DFT results

With r²SCAN, of the electrons alone, at long wavelengths, we obtain for monoclinic O9 Se2 Ta2 [C2/m] a birefringence of 0.036 and a refractive index of 1.972.

With r²SCANh, of the electrons alone, at long wavelengths, we obtain for KHI2 [P21/c] a birefringence of 0.282 and a refractive index of 1.707.

With r²SCAN0, of the electrons alone, at long wavelengths, we obtain for orthorhombic Cu1 F5 Zn2 [Cmcm] a birefringence of 0.012 and a refractive index of 1.528.

Calculations on rhombohedral molybdenum ditelluride (MoTe2) [R3m] with HSE06+D3, of the electrons alone, at long wavelengths yield a birefringence of 0.967 and a refractive index of 4.074. Experiment gives MoTe2 (2H, P63/mmc) a refractive index of 3.3 (at 1550 nm, along c, spectroscopic ellipsometry). Experiment gives MoTe2 (P63/mmc) a size of the birefringence of 1.54 (roughly, negative, for light of 1,550 nm, by spectroscopic ellipsometry, on exfoliated multilayer flakes).

With r2SCAN meta-GGA, we obtain for rutile tin dioxide (remark: of the electrons alone, at long wavelengths) a birefringence of 0.0863. When it is measured, the size of the birefringence is 0.097 (cassiterite (rutile), at 589 nm).

Calculations on rhombohedral Li2 Nb4 O11 [R-3c] with HSE06, of the electrons alone, at long wavelengths yield a birefringence of 0.062 and a refractive index of 2.228.

With r²SCANh, of the electrons alone, at long wavelengths, we obtain for cubic In2 O7 Ti2 [Fd-3m] a birefringence of 0.000 and a refractive index of 2.360.

Calculations on orthorhombic phosphorus (P) [Cmc2_1] with HSEsol, of the electrons alone, at long wavelengths yield a birefringence of 0.662 and a refractive index of 2.686. When P (black phosphorus, Cmce) is measured, the size of the birefringence is 0.245 (at 520 nm). When P (white, I-43m) is measured, the refractive index is 2.093 (at 657 nm).

Calculations on tetragonal germanium dioxide with r²SCAN, of the electrons alone, at long wavelengths yield a birefringence of 0.082 and a refractive index of 2.008. When GeO2 (P42/mnm) is measured, the refractive index is 2.05 (tetragonal, rutile). When GeO2 (hexagonal, P3121) is measured, the size of the birefringence is 0.04.

With PBE0, of the electrons alone, at long wavelengths, we obtain for orthorhombic O3 Sm1 Tm1 [Pnma] a birefringence of 0.061 and a refractive index of 1.981.

Calculations on trigonal magnesium phosphide (Mg3P2) [P-3m1] with r²SCANh, of the electrons alone, at long wavelengths yield a birefringence of 0.119 and a refractive index of 2.741.

Calculations on monoclinic Ag1 Cs1 S4 Ti1 Zn1 [P2] with HSEsol, of the electrons alone, at long wavelengths yield a birefringence of 0.291 and a refractive index of 1.944.

With r²SCAN, of the electrons alone, at long wavelengths, we obtain for rhombohedral Pb4 Sn1 Te5 [R-3m] a birefringence of 0.007 and a refractive index of 5.180.

Calculations on A-type scandium oxide with r²SCAN, of the electrons alone, at long wavelengths yield a birefringence of 0.113 and a refractive index of 2.172. Experiment gives Sc2O3 (Ia-3) a refractive index of 1.88 (at 550 nm).

With r²SCAN, of the electrons alone, at long wavelengths, we obtain for tetragonal scandium arsenate (ScAsO4) [I4_1/a] a birefringence of 0.068 and a refractive index of 2.059.

Calculations on monoclinic Li2 O9 Ti4 [C2/m] with r²SCANh, of the electrons alone, at long wavelengths yield a birefringence of 0.295 and a refractive index of 1.972.